In4Sn2SeS in I-4
functional: PBE0-1/3
volume: 31.5 Å³ per atom

Nb2Mo in I4/mmm
functional: r2SCAN
volume: 17.1 Å³ per atom

GdPt in Pnma
functional: r2SCAN
volume: 22.6 Å³ per atom
measured: volume 22.25 Å³/atom (diffraction)

ZnSbF5 in Cc
functional: r2SCAN
volume: 14.9 Å³ per atom